## V2CoPt [P4/mmm]
r2SCAN+SOC results
orbital contribution to the V magnetic moment with spins oriented along the c axis: -0.005 Bohr magnetons
orbital contribution to the Co magnetic moment with spins oriented along the c axis: 0.053 Bohr magnetons
orbital contribution to the Pt magnetic moment with spins oriented along the c axis: 0.004 Bohr magnetons
V orbital magnetic moment (spin quantization axis along [110]): -0.001 Bohr magnetons
Co orbital magnetic moment (spin quantization axis along [110]): 0.040 Bohr magnetons
Pt orbital magnetic moment (spin quantization axis along [110]): 0.011 Bohr magnetons

## KAuSe2 [P4/mbm, no. 127], p-type transport
r2SCAN+SOC results
remark: The undoped crystal's own electrons and holes change the coefficient by 10 μV/K or more up to 10¹⁹ per cm³ at 900 K, and the second set's often at heavier doping and lower temperature too. Those values, of which some even have their sign reversed, hang on the gap, and on giving electrons and holes the same relaxation time. r2SCAN usually makes a gap too narrow. HSE06 gives these bands a gap of 1.60 eV
maximum S²σ/τ at 300 K: 7.6 ×10¹⁰ W/(m K² s)
maximum S²σ/τ at 600 K: 27 ×10¹⁰ W/(m K² s)
maximum S²σ/τ at 900 K: 44 ×10¹⁰ W/(m K² s)

## Ta14NbIr [Cmmm, no. 65]
r2SCAN meta-GGA results
color coordinate L*: 78
redness (a*): 1
CIELAB b*: 3
CIELAB chroma C*: 3

## C6H12Li2O12S2 [P-1, no. 2]
r2SCAN+rVV10 and r2SCAN results
Froehlich coupling parameter of the electron polaron: 7.64
hole polaron coupling constant (Froehlich alpha): 8.79
mean longitudinal optical phonon energy: 73 meV

## GdAgGe [P63/mmc, no. 194], in the GdCuGe lattice
DFT (PBEsol) results
computed energy gap: 0.00 eV

## KPbDyBr6 [P-31c]
r2SCAN+rVV10 results
VB1–VB2 splitting: 0.00 eV

## Ta3Mo5(011) [Immm, no. 71], top layer Ta, then Mo and Ta and, on the other side, top layer Mo, then Mo, Ta, Mo and Mo
r2SCAN meta-GGA results
mean surface energy γ: 3.30 J m⁻²
directionally averaged mean tensile surface stress f: 3.1 N/m

## Co2CrGa [Fm-3m, no. 225]
r2SCAN meta-GGA results
net magnetic moment μ: 0.78 μ_B/atom
lab value: saturation moment per atom = 0.7525 μB

## Sc in place of Pt at the interface of PtSi(001) on Si(001), 0.84×10¹⁴ per cm²
r2SCAN meta-GGA results
remark: another sort of site lies lower; an idealized interface; this method failed its lab check
energy of an interstitial in Si away from the interface, relative to the main interface site: 3.91 eV
relative energy of the impurity substituting for Pt at the interface, referenced to the main interface site: 0.64 eV
energy relative to the main interface site (Pt site, third atomic layer of PtSi): 0.39 eV
energy on the Pt site in the fourth atomic layer of PtSi relative to the main interface site: 0.00 eV
energy difference ΔE (Pt site in the bulk-like region of PtSi minus main interfacial site): 1.61 eV
energy difference ΔE (Si site in the bulk-like region of PtSi minus main interfacial site): 1.48 eV

## SrCN2 (11-20)/CdBr2 (0001) [4H polytype], fit 2
r2SCAN+rVV10 results
work of separation (WoS): 0.241 J m⁻²
minimum distance across the interface d_min: 3.19 Å
interface dipole potential: -0.0861 eV

## MgSnAs2O8 [C2/m]
MACE-MPA-0+D3(BJ) (machine-learned potential) results
remark: without LO-TO splitting
ω_max(Γ): 911 cm^-1

## Ag2HgSiSeTe3 [P1, no. 1]
HSE06 hybrid DFT results
computed energy gap: 0.80 eV